When CaF2-type PtGa2 is calculated with DFT-PBE, the cell volume per atom is 18.1 Å³ per atom. Experiment gives it a volume of 17.21 Å³/atom (diffraction).

We ran DFT (LDA) on MgCdF4 (Cmmm) (-1.5% biaxial strain in the (010) plane) and found that its lowest q = 0 optical phonon frequency ν_opt (minus sign if imaginary) is -71.80 cm^-1.